First-principles data

Ba5Mo3Tc2O15 (R-3m, No. 166); DFT (r2SCAN); maximum on-site magnetic moment 1.33 Bohr magnetons; μ_0M_s 0.00 T; absolute value of the spin polarization at EF 0.00 %
Sc6Co2Al (Immm); DFT (r2SCAN) (remark: the magnetic order is undecided); maximum on-site magnetic moment 0.33 Bohr magnetons; μ_0M_s 0.00 T; absolute value of the spin polarization at EF 0.00 %; min(E_non-FM) − EFM -1 meV per magnetic atom
BiGeNbSe6 (P1, No. 1); r²SCAN+rVV10; maximum on-site magnetic moment 0.51 Bohr magnetons; μ_0M_s 0.00 T; min(E_non-FM) − EFM -9 meV per magnetic atom
CaSc2Ni (Pmc21, No. 26); DFT (r2SCAN); maximum on-site magnetic moment 0.07 Bohr magnetons; μ_0M_s 0.01 T; absolute value of the spin polarization at EF 3 %
MoRe3O8 (P2, No. 3); DFT (r2SCAN) (remark: the magnetic order is undecided); maximum on-site magnetic moment 0.26 Bohr magnetons; μ_0M_s 0.05 T; absolute value of the spin polarization at EF 11 %
Na3FeO3 (P21/c, No. 14); DFT (r2SCAN); maximum on-site magnetic moment 3.53 Bohr magnetons; μ_0M_s 0.00 T; min(E_non-FM) − EFM -205 meV per magnetic atom
Li6TiSi (Pmn21, No. 31); DFT (r2SCAN) (remark: the magnetic order is undecided); maximum on-site magnetic moment 0.40 Bohr magnetons; μ_0M_s 0.00 T; absolute value of the spin polarization at EF 0.00 %; min(E_non-FM) − EFM 0.0 meV per magnetic atom
Co16Al15B (Cmmm, No. 65); DFT (r2SCAN); maximum on-site magnetic moment 0.72 Bohr magnetons; μ_0M_s 0.00 T; absolute value of the spin polarization at EF 0.00 %
Bi2FeO5 (I41/a); r²SCAN+U+rVV10; maximum on-site magnetic moment 3.94 Bohr magnetons; μ_0M_s 0.00 T; min(E_non-FM) − EFM -75 meV per magnetic atom
LaMnNiSi2 (P4/nmm, No. 129); DFT (r2SCAN); maximum on-site magnetic moment 3.60 Bohr magnetons; μ_0M_s 0.00 T; absolute value of the spin polarization at EF 0.00 %; min(E_non-FM) − EFM -198 meV per magnetic atom
Y2Ti2Si3 (Cmcm, No. 63); DFT (r2SCAN) (remark: the magnetic order is undecided); maximum on-site magnetic moment 0.69 Bohr magnetons; μ_0M_s 0.00 T; absolute value of the spin polarization at EF 0.00 %; min(E_non-FM) − EFM -2 meV per magnetic atom
KGdSe4 (P4/nbm, No. 125); DFT (r2SCAN); maximum on-site magnetic moment 7.02 Bohr magnetons; μ_0M_s 0.00 T; min(E_non-FM) − EFM -3 meV per magnetic atom
TlSr2OsMo2O12 (C2/c, No. 15); DFT (r2SCAN) (remark: the magnetic order is undecided); maximum on-site magnetic moment 0.31 Bohr magnetons; μ_0M_s 0.04 T; min(E_non-FM) − EFM 0.0 meV per magnetic atom
Co2HfSnO6 (Pba2, No. 32); r²SCAN+U+rVV10; maximum on-site magnetic moment 2.60 Bohr magnetons; μ_0M_s 0.00 T; min(E_non-FM) − EFM -11 meV per magnetic atom
Sr2CeTi2O7 (I4/mmm, No. 139); r²SCAN+rVV10 (remark: the magnetic order is undecided); maximum on-site magnetic moment 1.11 Bohr magnetons; μ_0M_s 0.03 T; absolute value of the spin polarization at EF 15 %; min(E_non-FM) − EFM -11 meV per magnetic atom
Ba4GaSn3 (Pmm2); r²SCAN+rVV10 (remark: the magnetic order is undecided); maximum on-site magnetic moment 0.10 Bohr magnetons; μ_0M_s 0.02 T; absolute value of the spin polarization at EF 40 %
Mn4Co5Ga (R-3m); DFT (r2SCAN) (remark: the magnetic order is undecided); maximum on-site magnetic moment 3.16 Bohr magnetons; μ_0M_s 0.00 T; absolute value of the spin polarization at EF 0.00 %; min(E_non-FM) − EFM -2 meV per magnetic atom
cubic SrFeO3; DFT (r2SCAN); maximum on-site magnetic moment 3.17 Bohr magnetons; μ_0M_s 0.81 T; absolute value of the spin polarization at EF 9 %; min(E_non-FM) − EFM 7 meV per magnetic atom; vs experiment: ordered moment = 2.7 μB (perovskite, for Fe, 77 K, helical spin structure), saturation moment per atom = 0.7 μB (in a saturating field, 4 K, pulsed-field magnetization along [111])
MgHgNi2O4 (P-3m1, No. 164); r²SCAN+U; maximum on-site magnetic moment 1.68 Bohr magnetons; μ_0M_s 0.00 T; min(E_non-FM) − EFM -4 meV per magnetic atom
WMn (Pm-3m, No. 221); DFT (r2SCAN); maximum on-site magnetic moment 2.24 Bohr magnetons; μ_0M_s 0.56 T; absolute value of the spin polarization at EF 63 %; min(E_non-FM) − EFM 38 meV per magnetic atom
ZrWMoO7 (C2/m, No. 12); r²SCAN+rVV10 (remark: the magnetic order is undecided); maximum on-site magnetic moment 0.93 Bohr magnetons; μ_0M_s 0.00 T
Cs3Cu2O5 (Cmcm); r²SCAN+U; maximum on-site magnetic moment 0.92 Bohr magnetons; μ_0M_s 0.00 T; min(E_non-FM) − EFM -3 meV per magnetic atom
V4SiSe4S4 (F-43m, No. 216); r²SCAN+rVV10 (remark: the magnetic order is undecided); maximum on-site magnetic moment 1.30 Bohr magnetons; μ_0M_s 0.00 T
Zr2Ti19Al39 (Pmmm, No. 47); DFT (r2SCAN); maximum on-site magnetic moment 0.51 Bohr magnetons; absolute value of the spin polarization at EF 2 %
NaY11Zr3TcO24 (P1, No. 1); DFT (r2SCAN) (remark: the magnetic order is undecided); maximum on-site magnetic moment 1.68 Bohr magnetons; μ_0M_s 0.06 T
YMnNbO6 (Cm, No. 8); DFT (r2SCAN); maximum on-site magnetic moment 2.39 Bohr magnetons; μ_0M_s 0.00 T; min(E_non-FM) − EFM -2 meV per magnetic atom
Mg4Ni3Mn5O16 (P2/m); r²SCAN+U (remark: the magnetic order is undecided); maximum on-site magnetic moment 4.18 Bohr magnetons; μ_0M_s 0.36 T; min(E_non-FM) − EFM -24 meV per magnetic atom
Cs4Pd (Cmcm, No. 63); r²SCAN+rVV10 (remark: the magnetic order is undecided); maximum on-site magnetic moment 0.02 Bohr magnetons; μ_0M_s 0.01 T; absolute value of the spin polarization at EF 0.00 %
WP2O7 (I-42d, No. 122); DFT (r2SCAN); maximum on-site magnetic moment 0.90 Bohr magnetons; μ_0M_s 0.00 T; absolute value of the spin polarization at EF 0.00 %; min(E_non-FM) − EFM -6 meV per magnetic atom
NiIrSbO6 (P42nm, No. 102); r²SCAN+U; maximum on-site magnetic moment 1.67 Bohr magnetons; μ_0M_s 0.00 T; min(E_non-FM) − EFM -55 meV per magnetic atom
GdCo3Ni2 (P6/mmm, No. 191); DFT (r2SCAN); maximum on-site magnetic moment 7.21 Bohr magnetons; μ_0M_s 0.20 T; absolute value of the spin polarization at EF 74 %; min(E_non-FM) − EFM -45 meV per magnetic atom
Ti3Ag2 (I4/mmm, No. 139); DFT (r2SCAN); maximum on-site magnetic moment 1.17 Bohr magnetons; μ_0M_s 0.06 T; absolute value of the spin polarization at EF 31 %; min(E_non-FM) − EFM -87 meV per magnetic atom